CaSe$_2$ (I4/mcm); r²SCAN shifted to the HSE06 gap; calculated onset above band gap: 1.32 eV; onset of direct absorption at 10 per μm: 2.88 eV; direct absorption at 589 nm: 0.00 per μm; efficiency of an ideal solar cell 0.5 μm thick by direct absorption: 4.5 %
CsSrBi (P4/nmm); r²SCAN+rVV10; electron mass (in the ab plane): 0.19 m_e; electron mass (along c): 0.23 m_e
MgMoO$_4$·H$_2$O (P$\bar{1}$); r²SCAN; electrons per atom (filled shells, Mo 4d): 3.4; band centre from the valence band top (filled shells, Mo 4d): -3.42 eV; electrons per atom (filled shells, O 2p): 4.9; band centre from the valence band top (filled shells, O 2p): -2.01 eV; electrons per atom (filled shells, H 1s): 0.3; band centre from the valence band top (filled shells, H 1s): -6.56 eV
Pt3Bi4 (C2/m); r²SCAN+rVV10; shear modulus: 29.4 GPa; Young's modulus: 79.4 GPa; Poisson ratio: 0.35; density: 13.7 g/cm³; hydrostatic bulk modulus: 88.6 GPa; universal anisotropy index: 0.53
Na$_2$PtH$_6$ (Fm$\bar{3}$m), Nd dopant on a Na site, in equilibrium with the phases into which the crystal would decompose; r²SCAN with HSE06 band edges; formation energy with Fermi level at valence band top (charge +2): -5.37 eV; formation energy with Fermi level at valence band top (charge +1): -1.99 eV; formation energy with Fermi level at valence band top (charge 0): 2.12 eV; formation energy with Fermi level at valence band top (charge -1): 7.13 eV
Mg$_3$S$_2$Se (Cc); HSE; lattice constant a: 7.051 Å; lattice constant b: 12.22 Å; lattice constant c: 7.046 Å; density: 2.506 g/cm³; mean distance to the nearest neighbour: 2.471 Å; β of the conventional cell: 109.4 °
Ce6Mg23As (Fm-3m); r²SCAN; site moments (Ce): 1.07 μB; site moments (As): -0.04 μB
Ba$_2$Zn$_4$InAl$_3$ (P$\bar{4}$m2); r²SCAN; field gradient Vzz (Ba): 3.50 ×10²¹ V/m²; field gradient's asymmetry (Ba): 0.10; quadrupole coupling size (Ba): 20.0 MHz; highest NQR line (Ba): 10.0 MHz; field gradient Vzz (In): -7.39 ×10²¹ V/m²; field gradient's asymmetry (In): 0.00
SrNiPdP$_2$ (I$\bar{4}$m2); HSE; calculated band gap: 0.00 eV
C$_8$H$_{18}$Cu$_3$N$_{12}$O$_6$S$_2$ (P$\bar{1}$); r²SCAN+rVV10; magnetisation: 0.066 T
Ca$_3$CuGa$_3$Ge$_2$ (P$\bar{6}$2m); r²SCAN; field gradient Vzz (Ge): -16.7 ×10²¹ V/m²; field gradient's asymmetry (Ge): 0.00; quadrupole coupling size (Ge): 79.3 MHz; highest NQR line (Ge): 13.2 MHz
SrCuCrSe$_3$ (P2$_1$/m); r²SCAN; shear modulus: 30.9 GPa; Young's modulus: 78.3 GPa; Poisson ratio: 0.27; density: 5.57 g/cm³; hydrostatic bulk modulus: 53.5 GPa; universal anisotropy index: 1.2
TiV4C (I4/mmm); r²SCAN; largest atomic moment: 0.95 μB; magnetisation: 0.00 T; size of the spin polarisation at Fermi level: 0.00 %; lead of parallel spins over the best other order: -49.3 meV per magnetic atom
BaAg2O2 (I41/amd), (103) surface; r²SCAN; surface energy: 0.71 J/m²
C4H4N4O2Zn (P21/c); r²SCAN+rVV10; volume: 9.8 Å³ per atom [measured: volume 10.32 Å³/atom (293 K, diffraction)]
Mg$_2$RhTe (Cmcm); r²SCAN; unscreened plasma energy of free electrons: 3.91 eV; least unscreened plasma energy over polarisations: 2.92 eV; lowest plasmon: 14.83 eV; sunlight absorbed by an opaque piece: 57 %; daylight through a 10 nm film: 46 %; width of hyperbolic range: 0.54 eV
Lu$_7$Te (Cmcm); r²SCAN; electrons per atom (filled shells, Te 5p): 4.3; band centre from the Fermi level (filled shells, Te 5p): -4.41 eV
antifluorite beryllium carbide, at 300 K; r²SCAN; frequency below which heat is carried (50%): 380 cm-1; frequency below which heat is carried (90%): 604 cm-1
Mo$_2$Se$_3$Te (C2/m); HSE06+D3; volume: 21.3 Å³ per atom
langbeinite-type Rb$_2$Ca$_2$(SO$_4$)$_3$; r²SCAN; mean Bader charge (Rb): 0.91 e; mean Bader charge (Ca): 1.69 e; mean Bader charge (S): 4.10 e; mean Bader charge (O): -1.46 e
InAlN$_2$ (I$\bar{4}$2d), O dopant on a N site; HSE; transition level above valence band (+1/0): 2.51 eV; transition level below conduction band (+1/0): 0.03 eV
BiZnF$_5$ (P2$_1$/c); r²SCAN; electron mass (along b): 0.65 m_e; electron mass (at 4° from [10−1]): 0.82 m_e; electron mass (at 23° from [101]): 0.88 m_e
Mg$_5$ZnTe$_3$Se$_3$ (R3); r²SCAN; formation energy: -1.16 eV per atom
In$_2$SnO$_5$ (P$\bar{1}$), no spin; r²SCAN+rVV10; density: 7.13 g/cm³; cohesive energy: 4.76 eV/atom
InSbTe$_3$ (R3m); r²SCAN+rVV10; net magnetic moment: 0.00 μB per atom
TcSi15N32 (R-3); PBE0 (remark: the magnetic order is undecided); net magnetic moment: 0.06 μB per atom
AlCrCl$_6$ (C2); r²SCAN+U+rVV10; hole mass within layers: 4.4 m_e; hole density of states mass: 3.8 m_e; effective density of valence states at 300 K: 1.9e+20 per cm³; distance to the next valence band of its spin: 0.08 eV; distance to the valence top of the other spin: 0.33 eV
(100)-oriented Ni$_8$Ir$_2$Ge surface (C2/m); r²SCAN; work function: 4.68 eV
(101)-oriented Ag$_2$Al surface (P4/nmm), 11.1 Å film; EAM (force field); surface energy: 1.08 J/m²
Fe$_3$PdNi$_{12}$ (P4/mmm); r²SCAN; formation energy: -0.09 eV per atom
SrIrZn (P$\bar{6}$m2); vdW-DF; lowest optical phonon at the zone centre (negative if imaginary): 101.3 cm⁻¹
Nb$_3$W$_3$Mo (Cm); r²SCAN; lattice constant a: 4.544 Å; lattice constant b: 3.210 Å; lattice constant c: 16.09 Å